Within DFT-LDA, ordered In0.6Ga0.2Al0.2P in Cm, #8 is found to have a hole mass (harmonic mean over directions) of 0.180 m_e.

Within r²SCAN+rVV10 with HSE06 band edges, Fm-3m NiSi2(110) on I-42d ZnGeAs2(100) (remark: this method failed a lab check: a barrier's change between two metals on one substrate) is found to have an electron barrier of 0.66 eV and a hole barrier of 0.36 eV.

Within r²SCAN, Ca2Pt3CuGe4 in P-4m2, #115 is found to have an interband ε2 (0.5 eV) of 83, an interband ε2 (0.75 eV) of 50, an interband ε2 (1 eV) of 34, an interband ε2 (1.25 eV) of 21, an interband ε2 (1.5 eV) of 19 and an interband ε2 (2 eV) of 12.

YRh3Sn2 in P6mm, #183 was studied in DFT-LDA (remark: doubtful: it includes the strain energy of another functional's geometry), where its formation energy equals -0.68 eV per atom.

Within r²SCAN, Zr5Ge2As in I4/mcm, #140 is found to have a states at the Fermi level of 0.69 per eV per atom.

Within r²SCAN + SOC, electrons in Ca2CdP2 in Cmc21 is found to have a highest power factor over relaxation time (300 K) of 11 ×10¹⁰ W/(m K² s), a highest power factor over relaxation time (600 K) of 29 ×10¹⁰ W/(m K² s) and a highest power factor over relaxation time (900 K) of 46 ×10¹⁰ W/(m K² s).

A magnesium-on-aluminum substitution in Ga2AlN3 in Imm2, #44 was studied in HSE (remark: further charges may be stable), where its transition level above valence band (0/-1) equals 0.57 eV and its transition level below conduction band (0/-1) equals 3.20 eV.

Within r²SCAN, CaAg2SiS4 in I222 is found to have a mean electron effective mass of 0.31 electron masses.

Within r²SCAN+rVV10 with HSE06 band edges, the LaCuOSe (102) [P4/nmm]/SrAs (10-10) [P-62m] heterojunction is found to have a valence offset (film less substrate) of -0.62 eV and a conduction offset (film less substrate) of 1.44 eV.

Within r²SCAN, ZrIrGe in Pnma, #62 is found to have an electrons per atom (filled shells, Ge 4p) of 3.0 and a band centre from the Fermi level (filled shells, Ge 4p) of -4.12 eV.

Within GGA-PBE, cubic perovskite KMgF3 is found to have a static dielectric constant of 7.2. Experiment gives it a static permittivity of 5.39 (single crystal, infrared reflectivity at room temperature).

Sc4NiTe in Pnma, #62 was studied in r²SCAN, where its net magnetic moment equals 0.00 μB per atom.

HfAu4 in I4/m, #87 (-0.5% [001] uniaxial strain) was studied in r²SCAN+SOC, where its volume equals 17.7 Å³ per atom.

Within r²SCAN, SrBAsO5 in P3121 is found to have an energy above hull of 0.0 meV/atom, a cohesive energy of 5.53 eV/atom and a density of 4.21 g/cm³.

A complex of a niobium-on-zirconium substitution and a hydrogen interstitial in monoclinic ZrO2 was studied in HSE, where its binding energy (positive if they attract) (Fermi level at the host's own trapped hole's level) equals -0.11 eV, its binding energy (positive if they attract) (Fermi level at mid-gap) equals -0.11 eV, its binding energy (positive if they attract) (Fermi level at the conduction band's bottom) equals -0.07 eV and its binding energy (positive if they attract) (between neutral defects) equals 1.47 eV.

Holes in Cd2V2O7 in C2/m was studied in HSE06 + SOC, where its Seebeck coefficient at 900 K (doping 1e+18 per cm³) equals 802 μV/K, its Seebeck coefficient at 900 K (doping 1e+19 per cm³) equals 604 μV/K, its Seebeck coefficient at 900 K (doping 1e+20 per cm³) equals 406 μV/K and its Seebeck coefficient at 900 K (doping 1e+21 per cm³) equals 216 μV/K.

TeSO4 in C2/c, #15 was studied in HSE, where its computed least direct gap equals 3.86 eV, its computed band gap with spin-orbit coupling equals 3.69 eV and its computed least direct gap with spin-orbit coupling equals 3.86 eV.

Within HSE, the (001) surface of RbH2PO2 in Pnma, #62 (terminated by 2 H over Rb, from the bulk band edges) is found to have a surface ionization energy of 6.56 eV.

Within r²SCAN, Dy2CuB8O16 in P21/c, #14 is found to have an electron density of states mass of 21 m_e, an effective density of conduction states at 300 K of 2.5e+21 per cm³, a distance to the next conduction band of its spin of 0.00 eV, a distance to the conduction bottom of the other spin of 3.01 eV, a hole mass of 10 m_e and a hole density of states mass of 5.2 m_e.

Within r²SCAN, triclinic La2W2O9 is found to have a bulk over shear modulus of 2.41, a longitudinal sound speed of 4.62 km/s, a transverse sound speed of 2.39 km/s, a mean sound speed of 2.67 km/s, a Debye temperature of 334 K and a minimum lattice thermal conductivity of 0.92 W/(m K).

Within r²SCAN with HSE06 band edges, a nitrogen-on-oxygen substitution in Sr3Ge2B6O16 in P-1, #2 (2i, frac. coords. 0.29 0.96 0.69, growth conditions minimizing the defect's E_form) is found to have a formation energy with Fermi level at valence band top (charge +1) of 1.75 eV, a formation energy with Fermi level at valence band top (charge 0) of 3.00 eV and a formation energy with Fermi level at valence band top (charge -1) of 5.47 eV.

Within r²SCAN+rVV10, HfB2 (0001) [P6/mmm]/BaMg2Bi2 (0001) [P-3m1] is found to have a shortest distance across of 2.99 Å and an interface dipole of 1.85 eV.

Within r²SCAN, Er3Cu3Sb4 in I-43d, #220 (T = 300 K) is found to have a median free path (heat carriers) of 33 nm, a median speed (heat carriers) of 2.2 km/s and a median lifetime (heat carriers) of 16 ps.

FeRuGa6 in Pmn21, #31 was studied in GGA-PBEsol, where its bulk modulus equals 119 GPa.